First-principles data

Crystal; Symmetry; Case; Method; Result; measured
tetragonal Gd2MgCu2; P4/mbm; -; DFT-PBE; "G 20 GPa; Young modulus 53 GPa"; -
Zr5CSb3; P63/mcm; -; a learned potential, Reuss's bound at 300 K, on a structure that the potential relaxed and DFT didn't; bulk modulus in the Reuss approximation at 300 K computed with a machine-learned force field 127.5 GPa; -
AlB2-type PuB2; P6/mmm; -; DFT-PBE; cell volume per atom 11.4 Å^3/atom; volume = 11.38 Å³/atom (diffraction)
SrAlSiH; P3m1; -2.25% biaxial strain in the (0001) plane; DFT-PBEsol; bulk modulus K 64 GPa; -
monoclinic RaSrAt4; Pm; -; DFT-r2SCAN; cell volume per atom 51.8 Å^3/atom; -
orthorhombic CaCo2NiB2; Cmmm; spin-restricted; DFT-r2SCAN; heat of formation -0.26 eV per atom; -
tetragonal BaCrSi2O6; I4/mmm; -; r2SCAN+rVV10; "G 31 GPa; Young modulus 83 GPa"; -
tetragonal NbSiAs; P4/nmm; -; r2SCAN+rVV10; heat of formation -0.67 eV per atom; -
orthorhombic Cs2AgCl4; Cmmm; -; r2SCAN with spin-orbit coupling; "r2SCAN spin splitting at the valence band maximum 0.000 meV; α_R (VBM, r2SCAN) 0.00 eV Å; r2SCAN spin splitting at the conduction band minimum 0.000 meV; Rashba parameter at the conduction band minimum (r2SCAN) 0.00 eV Å; valley splitting energy at the top of the valence band with the r2SCAN meta-GGA 0.000 meV"; -
trigonal PbGeTeO6; P312; -; DFT-HSE06; net magnetization 0.00 μB/atom; -
LaMgAg; P-62m; -; linear response in PBEsol; λ 0.62; -
orthorhombic (NO2)ClF6; Cmmm; -; DFT-HSE06; calculated direct band gap 3.76 eV; -